DFT results

Ni1 Pd1 (#12) was studied in PBEsol, where its electron-phonon coupling strength in the minority spin channel equals 0.47 and its electron–phonon transport coupling constant λtr for minority-spin carriers equals 0.51. Co1 La2 Ni1 Se6 (#148) was studied in rSCAN, where its theoretical E_gap equals 0.00 eV. Within r²SCAN, Li3 Nd1 Se6 Y2 (#12) is found to have a b-axis electron effective mass of 0.43 m_0, an electron effective mass along [100] of 0.43 m_0 and an effective mass of electrons along the ab-plane normal of 0.54 m_0. Cr3 Cs1 Se4 (#191) was studied in r²SCAN, where its formation energy equals -0.80 eV atom⁻¹. Within r²SCAN, Y6IrSe3S2 (C2/m) is found to have an intensity reflection coefficient at 450 nm of 22 %, an intensity reflection coefficient at 550 nm of 27 %, an intensity reflection coefficient at 633 nm of 33 % and an intensity reflection coefficient at 650 nm of 36 %. Within r²SCAN, Au5 Ga1 In4 (#1) is found to have an occupation n_4s per Ga atom of 1.4, a Ga 4s-band center vs. EF (occupied states) of -6.14 eV, an occupation n_4p per Ga atom of 2.1 and a Ga 4p-band center vs. EF (occupied states) of -4.01 eV. Within r²SCAN, Al15 Au1 Ga4 La5 (#107) is found to have a volume-normalised absorption cross-section of a small spherical particle in water over 400–700 nm of 12 μm²/μm³ and a volume-normalised absorption cross-section of a small spherical particle in water over 700–1350 nm of 4.3 μm²/μm³. Cl6 Fr2 Pb1 (#225) was studied in r²SCAN+SOC, where its SOC-corrected r2SCAN band gap equals 1.69 eV. Within MACE-MPA-0 (machine-learned potential), N2 S1 Ta3 (#194) is found to have a bulk modulus K of 316 GPa. Within r²SCAN+rVV10, Pa1 Pd1 Rb1 S3 (#63) is found to have a formation energy of -1.58 eV atom⁻¹. Ca2 Cl3 I1 (#12) was studied in r²SCAN+rVV10, where its nearest-neighbour Ca–Cl distance equals 2.72 Å and its nearest-neighbour Ca–I distance equals 3.10 Å. CoPt7 (Fm-3m) was studied in PET-OMat-S (machine-learned potential), where its softest optical mode frequency at q = 0 (negative if unstable) equals 60.54 cm^-1. Al4 Eu1 Rh1 Si2 (#123) was studied in r²SCAN, where its elastic tensor component C11 equals 166 GPa, its elastic tensor component C12 equals 60.0 GPa, its elastic tensor component C13 equals 70.3 GPa, its elastic tensor component C33 equals 159 GPa, its elastic tensor component C44 equals 66.6 GPa and its elastic tensor component C66 equals 52.7 GPa. Within r²SCAN, Au5 Bi2 F21 (#2) is found to have an effective hole mass along a direction tilted 4° from the normal to the b–c plane of 11 m_0 and a valence-band hole effective mass at an angle of 2° to c of 24 m_0. Within r²SCAN+rVV10, TlDyCdCl6 (P-31c) is found to have an occupation n_6s per Tl atom of 2.0, a normalized first moment of the occupied Tl 6s projected density of states about the VBM of -2.61 eV, an occupation n_6p per Tl atom of 0.7, an occupation n_5d per Dy atom of 1.6, an occupation n_4d per Cd atom of 10 and a normalized first moment of the occupied Cd 4d projected density of states about the VBM of -6.97 eV. Within r²SCAN, Ru6 Ta1 Ti5 (#71) is found to have a DOS at EF with SOC of 0.24 per eV per atom and a cohesive energy including spin-orbit coupling of 6.39 eV atom⁻¹. Within r²SCAN, Sr4Al6O12Te (I-43m) is found to have a maximum longitudinal piezoelectric stress coefficient of 0.28 C m⁻², a maximum longitudinal piezoelectric coefficient d33* of 2.8 pC/N, a highest piezoelectric d constant for shear deformation of 4.9 pC/N, a magnitude of the hydrostatic piezoelectric coefficient dh of 0.0 pC/N, a piezoelectric voltage constant g33 maximized over crystal orientation of 36.1 mV m/N and a largest electromechanical coupling k_t² of 0.7 %. Pb2O3 (P21/c) was studied in HSE06, where its volume per atom equals 15.6 Å³ per atom. In experiments on Pb2O3 (P21/c), the volume is 15.28 Å³/atom (diffraction). Within HSE06, Ba1 Ce1 Li1 Te3 (#63) is found to have a theoretical direct gap Eg^dir of 1.96 eV. Within r²SCAN, SrMn2S4 (Fdd2) is found to have a bulk modulus K of 50 GPa. K1 O6 Te2 Y1 (#62) was studied in r²SCAN, where its conduction-band Fröhlich electron–phonon coupling constant equals 4.76, its conduction-band polaron binding energy equals 218 meV, its polaron effective mass m*p (electron) equals 6.3 m_0, its valence-band Fröhlich constant equals 5.12, its polaron binding energy Ep (holes) equals 237 meV and its ⟨ħω_LO⟩ equals 43 meV. Within PBEsol, Al3 In4 P6 Sb1 (#8) (remark: without LO-TO splitting) is found to have a highest Γ-point phonon frequency of 426 cm^-1. Within r²SCAN, Ho1 In2 (#65) is found to have a calculated density of 8.80 g/cm³, a formation energy with respect to competing phases of 6 meV per atom and a DOS at the Fermi level of 0.43 per eV per atom. Mg1 Mn2 Mo1 O6 (#2) was studied in r²SCAN+U, where its largest local moment equals 4.08 μB, its magnetization equals 0.00 T and its energy of the lowest non-ferromagnetic order relative to the ferromagnetic state equals -7 meV per magnetic atom.